| formula | space group | system | theory | remark | result | experiment |
|---|---|---|---|---|---|---|
| Pd2Ni4ZnCd5 | I4/mmm, tetragonal | under 3 GPa | PET-OMAD-S (machine-learned potential) | - | softest optical mode frequency at q = 0 (negative if unstable) 78.00 1/cm | - |
| CsKNaAs | P-3m1, trigonal | in the CsKNaP lattice | r2SCAN0 | - | calculated minimum direct energy gap 1.806 eV | - |
| Y2Mo4O15 | P21/c | - | vdW-DF2 | - | volume 17 Å3/atom | volume 15.79 Å³/atom (293 K, diffraction) |
| CaBiF5 | P21/c | - | r2SCAN shifted to the HSE06 gap | - | static refractive index n(0) 1.65; electronic dielectric constant 2.71; 589 nm refractive index 1.67; long-wavelength refractive-index anisotropy 0.046; birefringence at a wavelength of 589 nm 0.048; ν_d 50 | - |
| Co2FeAl0.5Si0.5 | Fm-3m, cubic | statistically disordered mixed crystal | r2SCAN | - | average magnitude of the local Co spin moment (atomic spheres) 1.42 μB; average magnitude of the local Fe spin moment (atomic spheres) 3.01 μB; average magnitude of the local Al spin moment (atomic spheres) 0.07 μB | - |
| AgAu14Bi | P4/mmm, tetragonal | - | r2SCAN | - | electronic DOS at the Fermi energy 0.31 per eV per atom | - |
| RbNaSb2O4 | C2, monoclinic | - | r2SCAN | - | E_above_hull 29 meV/atom; atomization energy per atom 3.89 eV/atom; theoretical density 4.24 g/cc; heat of formation with spin-orbit effects included -1.595 eV/atom | - |
| SrCa2GeO | P4/mmm, tetragonal | - | r2SCAN | - | B_0 59 GPa | - |
| orthorhombic Bi4Ti3O12 | Aea2, orthorhombic | Ti vacancy, lattice site 4a (0 0 0.46), growth environment most favourable for its incorporation | r2SCAN with HSE06 band edges | By its imaginary polar vibration the perfect crystal would distort at 0 K, and these numbers are for the undistorted form | defect formation enthalpy with the Fermi energy at midgap 1.34 eV | - |
| CoGe2 | Cmce, orthorhombic | (001)-plane biaxial strain: -1.5% | PBEsol | - | density of states within about 0.4 eV of the Fermi energy 0.424 states/eV per atom; strain energy 5.812 meV/atom; avg. in-plane stress (+ = tension) -4.545 GPa | - |
| CaY3Ag4 | P4/mmm, tetragonal | - | r2SCAN | - | intraband plasma frequency 4.63 eV; root-mean-square Fermi velocity 5.74 ×10⁵ m/s; product of electrical resistivity ρ and carrier mean free path λ 13.7 ×10⁻¹⁶ Ω m²; minimum plasma energy ħω_p 4.39 eV; plasma frequency along the direction where it is highest 4.74 eV; ρλ along the most favorable axis 12.9 ×10⁻¹⁶ Ω m² | - |
| cubic NiAl (110) grown on cubic YN (100) | - | - | r2SCAN+rVV10 | this method failed a lab check: work of separation | work per unit area to separate the interface into two free surfaces 1.29 J m⁻² | - |
| orthorhombic Ca3GeO (121)/cubic Ca3SnO (110) heterojunction | - | - | r2SCAN+rVV10 with HSE06 band edges | - | valence band step from Ca3SnO to Ca3GeO -0.363 eV; conduction band step from Ca3SnO to Ca3GeO 0.00551 eV | - |
| Nb6FeBi2 | P-62m, hexagonal | (11-20)-plane biaxial strain: -4.5% | r2SCAN | doubtful: the cells may differ in a second way, such as a distortion that only some of them made, so their differences needn't come from the stated change | minimum first-shell distance around Nb 2.442 Å | - |
| Ba2CoWO6 | Fm-3m, cubic | - | PBE0 | - | spin magnetic moment of Co 2.67 μB | ordered moment 2 μB (cubic double perovskite, rock-salt ordered, powder, for Co, 2 K, neutron diffraction) |
| K2CuP4O12 | Cc, monoclinic | - | r2SCAN | - | net magnetic moment μ 0.1 μB per atom | - |
| Mg2BeSi3N6 | Cc | - | G0W0@r2SCAN, before the exciton | - | calculated E_g (G0W0, no excitonic correction) 6.70 eV | - |
| WMoTe4 | P-6m2 | - | r2SCAN with spin–orbit coupling | - | spin-splitting energy ΔE (CB) 69 meV | - |
| Zr5Sn3Te | P63/mcm, hexagonal | - | r2SCAN | - | resistivity × MFP, worst axis 49.9 ×10⁻¹⁶ Ω m² | - |
| Nb3Ir | Pm-3n, cubic | Bi incorporated on the Nb sublattice, substitution level 1/24 | r2SCAN | - | density of states within about 0.4 eV of the Fermi energy 0.684 states/eV per atom | - |
| HfMn2P2(100) surface | I4/mmm, tetragonal | 5.7 Å thick film | HSE06 | - | work function Φ 4.1 eV | - |
| AgGa4Bi | C2/m | - | r2SCAN | - | volume 21 Å3/atom | - |
| SrCuSF | P4/nmm, tetragonal | free holes | r2SCAN with spin–orbit coupling | - | peak relaxation-time-normalized power factor at 300 K 15 ×10¹⁰ W/(m K² s); peak relaxation-time-normalized power factor at 600 K 28 ×10¹⁰ W/(m K² s); peak relaxation-time-normalized power factor at 900 K 36 ×10¹⁰ W/(m K² s) | - |
| CsUMoO6 | Imma, orthorhombic | - | r2SCAN+U | - | site-projected magnetic moment of U 0.14 μB; site-projected magnetic moment of Mo 0.51 μB | - |